DFT results

DFT-HSE06 run on Al₄GeO₈ in C2/m, (001) slab, outermost layer O, subsurface Al, from the bulk band edges finished: surface ionization energy = 9.24 eV
DFT-r2SCAN run on In₂PtMg in Cmcm finished: formation energy = -0.54 eV per atom
r2SCAN with HSE06 band edges run on AlInZnO₄ in Cmcm, In antisite on the Zn site finished: transition level above valence band (+1/0) = 3.30 eV, transition level below conduction band (+1/0) = 0.03 eV
DFT-HSE06 run on bromellite (BeO), -3.6% uniaxial strain along [1-100] finished: computed smallest direct gap = 9.687 eV, hole mass (harmonic mean over directions) = 1.037 m_e, energy relative to the unstrained cell = 12.13 meV/atom, uniaxial stress, positive in tension = -15.58 GPa; vs measured: unstrained BeO (wurtzite, P63mc): band gap = 10.6 eV